First-principles data

compound, space group, case, functional, B0 [GPa], expt.
chalcopyrite zinc germanium arsenide, "I-42d, no. 122", -, PET-OMAD-S (machine-learned potential), 65, -
InGaN₂, "R3m, no. 160", under uniaxial strain of +0.5% in the [0001] direction, DFT-PBEsol, 153, -
ZrCo₄P₂, "P4₂/mnm, no. 136", spin polarisation off, DFT (r2SCAN), 241, -
CuBS2, I-42d, -, DFT-PBE, 114, -
CuAu₃, "Pm-3m, no. 221", at the lattice parameters of LiAu₃, PET-OMAD-S (machine-learned potential), 149, -
K₈Te₃Se, "Pm-3m, no. 221", -, PBEsol+D3(BJ), 21, -
c-boron phosphide, -, -, DFT-PBEsol, 170, "bulk modulus = 173 GPa (zinc blende, elastic measurements)"
zinc-blende ZnSe, -, (001) plane strained biaxially by +2%, DFT-PBEsol, 61, unstrained ZnSe (F-43m): bulk modulus = 61.8 GPa
K4ZnAsP, R3m, -, DFT-PBEsol, 17, -
zincite (zinc(II) oxide), -, (0001) plane strained biaxially by -2.25%, DFT-PBEsol, 160, "unstrained ZnO (wurtzite, P63mc): bulk modulus = 143 GPa"
strontium, "Fm-3m, no. 225", -, DFT-PBEsol, 13, "bulk modulus = 11.61 GPa (fcc, 298 K, annealed)"
zinc-blende InP, F-43m, +2.4% uniaxial strain along [110], DFT-PBEsol, 64, unstrained InP (F-43m): bulk modulus = 72.5 GPa
Zn₃S₄, "C2/c, no. 15", -, DFT (r2SCAN), 67, -
MoFe₂Co₂Be₁₈, "Fd-3m, no. 227", -, DFT (r2SCAN), 148, -
β-lutetium pyrosilicate, -, -, PET-OMAD-S (machine-learned potential), 141, -
Cs₂LiInBi₂, "Ibam, no. 72", -, r2SCAN+rVV10, 17, -